Measurements on CdP2 (P43212) find a heat capacity of 68.19 J/(mol K) (300 K). According to PET-OMAD-S (machine-learned potential), CdP2 (I4122) has an isotropically averaged linear thermal expansion coefficient (TEC) at 300 K of 7.384 ×10⁻⁶ K⁻¹, a mode-averaged Grüneisen parameter at T = 300 K of 0.652, a heat capacity C_p at 300 K of 66.54 J/(mol K) and an entropy at 298.15 K of 91.59 J/(mol K). At the r2SCAN level, Yb2Co12P7 (P-6) shows an energy above the ground-state hull of 0.0 meV atom⁻¹, a crystal binding energy relative to isolated atoms of 4.72 eV per atom, a density of states at the Fermi level of 0.46 per eV per atom, a γ_band of 22.9 mJ/(mol K²), a crystallographic density D_x of 8.57 g/cm³ and a formation energy with SOC of -0.701 eV per atom. At the r2SCAN+rVV10 level, amorphous In71Ga23Sn6 oxide (remark: a learned potential made the glass) shows a vibrational entropy (300 K) of 2.61 k_B per atom and an E_ZPE of 62.9 meV atom⁻¹. According to r2SCAN, harmonic, at constant volume, LiBC (P63/mmc) has a harmonic heat capacity C_V at 298 K (r2SCAN) of 39.0 J/(mol K). At the r2SCAN+rVV10 level, Si-La-Al-O-N glass (cation ratio Si:La:Al = 69:21:10, N/(N+O) = 0.5) (remark: a learned potential made the glass) shows a vibrational entropy (300 K) of 1.76 k_B per atom and an E_ZPE of 95.9 meV atom⁻¹. According to a learned potential, quasi-harmonic to first order, at constant pressure, on a structure that the potential relaxed and DFT didn't, Ca3TlBi2 (Immm) has a molar heat capacity C_p at 300 K using a machine-learning force field of 151.2 J/(mol K). According to r2SCAN, ZrAg9 (C2/m) has an energy above the ground-state hull of 33 meV atom⁻¹, a crystal binding energy relative to isolated atoms of 3.14 eV per atom, a density of states at the Fermi level of 0.39 per eV per atom, a γ_band of 9.2 mJ/(mol K²) and a crystallographic density D_x of 9.96 g/cm³. At the r2SCAN level, Ba2Pt3ZnSi4 (P-4m2) shows an energy above the ground-state hull of 121 meV atom⁻¹, a crystal binding energy relative to isolated atoms of 4.87 eV per atom, a density of states at the Fermi level of 0.44 per eV per atom, a γ_band of 10.3 mJ/(mol K²), a crystallographic density D_x of 8.73 g/cm³ and a formation energy with SOC of -0.733 eV per atom. According to r2SCAN, TaNb2W3 (P4/mmm) has an energy above the ground-state hull of 23 meV atom⁻¹, a crystal binding energy relative to isolated atoms of 7.51 eV per atom, a density of states at the Fermi level of 0.66 per eV per atom, a γ_band of 9.30 mJ/(mol K²), a crystallographic density D_x of 15.12 g/cm³ and a formation energy with SOC of -0.053 eV per atom. As measured, Ge (Fd-3m) has a Grüneisen parameter of 0.72 (298 K). As measured, Ge (cubic, Fd-3m) has a standard entropy of 31.09 J/(mol K) (298.15 K). As measured, Ge (diamond (A4), Fd-3m) has a linear thermal expansion coefficient of 6 10⁻⁶/K (mean value). As measured, Ge (diamond structure, Fd-3m) has a heat capacity of 23.347 J/(mol K) (298.15 K). At the r2SCAN level, Ge (P43212) shows a frequency of the lowest Γ-point optical mode (negative values denote imaginary frequencies) of 63.44 cm^-1, an isotropically averaged linear thermal expansion coefficient (TEC) at 300 K of 7.459 ×10⁻⁶ K⁻¹, a mode-averaged Grüneisen parameter at T = 300 K of 0.733, a heat capacity C_p at 300 K of 23.41 J/(mol K) and an entropy at 298.15 K of 32.92 J/(mol K). At the a learned potential, harmonic, on a structure that the potential relaxed and DFT didn't level, MgHfZr (I4mm) shows a first phononic band gap edge ratio from a machine-learned interatomic potential (upper/lower, 1 when there is no gap) of 1, a ZPE (MLIP) of 27.8 meV atom⁻¹ and a vibrational entropy at 298 K from a machine-learning potential of 107.1 J/(mol K). At the PBEsol+DMFT level, the IrCoNiAl3(010) surface (Amm2) (thickness t = 4.1 Å) shows a γ of 19.722 mJ/(mol K²). At the PET-OMAD-S (machine-learned potential) level, BaBeSi (Pnma) shows a frequency of the lowest Γ-point optical mode (negative values denote imaginary frequencies) of 50.95 cm^-1, an isotropically averaged linear thermal expansion coefficient (TEC) at 300 K of 11.53 ×10⁻⁶ K⁻¹, a mode-averaged Grüneisen parameter at T = 300 K of 0.933, a heat capacity C_p at 300 K of 65.58 J/(mol K) and an entropy at 298.15 K of 91.35 J/(mol K). At the PET-OMAD-S (machine-learned potential) level, SrMg2As2 (C2/m) shows an isotropically averaged linear thermal expansion coefficient (TEC) at 300 K of 15.83 ×10⁻⁶ K⁻¹, a mode-averaged Grüneisen parameter at T = 300 K of 1.429, a heat capacity C_p at 300 K of 119.40 J/(mol K) and an entropy at 298.15 K of 165.15 J/(mol K). According to r2SCAN, Mg2Pd2Al (C2/c) has an energy above the ground-state hull of 95 meV atom⁻¹, a crystal binding energy relative to isolated atoms of 3.67 eV per atom, a density of states at the Fermi level of 0.28 per eV per atom, a γ_band of 3.30 mJ/(mol K²) and a crystallographic density D_x of 5.50 g/cm³. At the PBEsol+DMFT level, Zr10CrW (P-1) ((001) in-plane biaxial strain of -0.8%) shows a γ of 42.97 mJ/(mol K²). At the r2SCAN level, PtSn with Pb on 3 of 10 Sn sites shows a relative formation volume of -4.90 %, a formation enthalpy of -0.560 eV/atom and an E_hull (compound itself excluded from the hull) of 0.00022 eV/atom. According to r2SCAN, Pd3Ag2Al (Cmmm) has an energy above the ground-state hull of 23 meV atom⁻¹, a crystal binding energy relative to isolated atoms of 4.04 eV per atom, a density of states at the Fermi level of 0.23 per eV per atom, a γ_band of 3.24 mJ/(mol K²) and a crystallographic density D_x of 10.1 g/cm³. Experimentally, Zr2S3 (cubic) has a density of 4.29 g/cm³ (theoretical density). According to r2SCAN, Zr2S3 (P-31c) has an energy above the ground-state hull of 46 meV atom⁻¹, a crystal binding energy relative to isolated atoms of 5.87 eV per atom, a density of states at the Fermi level of 0.41 per eV per atom, a γ_band of 4.80 mJ/(mol K²) and a crystallographic density D_x of 4.39 g/cm³. According to r2SCAN, BaMo2O5(SeO3)2 (Cmc21) has a vibrational contribution to the entropy at 50 K of 42 J/(mol K), a vibrational contribution to the entropy at 100 K of 118 J/(mol K), a vibrational contribution to the entropy at 200 K of 254 J/(mol K), a vibrational contribution to the entropy at 298 K of 363 J/(mol K), a vibrational contribution to the entropy at 600 K of 598 J/(mol K) and a vibrational contribution to the entropy at 1000 K of 790 J/(mol K). At the PBEsol+DMFT level, PdAg (Pmmn) (at the lattice parameters of AuAg) shows a γ of 1.358 mJ/(mol K²). At the r2SCAN level, LaCu3 (R-3m) shows an energy above the ground-state hull of 25 meV atom⁻¹, a crystal binding energy relative to isolated atoms of 4.05 eV per atom, a density of states at the Fermi level of 0.65 per eV per atom, a γ_band of 6.12 mJ/(mol K²) and a crystallographic density D_x of 7.34 g/cm³. As measured, Ag (Fm-3m) has a cohesive energy of 284 kJ/mol (heat of sublimation) and a Sommerfeld coefficient of 0.646 mJ/(mol K²) (low-temperature specific heat). As measured, Ag (phase not stated) has a density of 10.5 g/cm³ (293 K, cubic). According to r2SCAN, Ag (Im-3m) has an energy above the ground-state hull of 30 meV atom⁻¹, a crystal binding energy relative to isolated atoms of 2.84 eV per atom, a density of states at the Fermi level of 0.27 per eV per atom, a γ_band of 0.64 mJ/(mol K²) and a crystallographic density D_x of 10.29 g/cm³. At the r2SCAN level, Li2AuTl (F-43m) shows an energy above the ground-state hull of 6 meV atom⁻¹, a crystal binding energy relative to isolated atoms of 2.55 eV per atom, a density of states at the Fermi level of 0.30 per eV per atom, a γ_band of 2.80 mJ/(mol K²), a crystallographic density D_x of 9.66 g/cm³ and a formation energy with SOC of -0.404 eV per atom.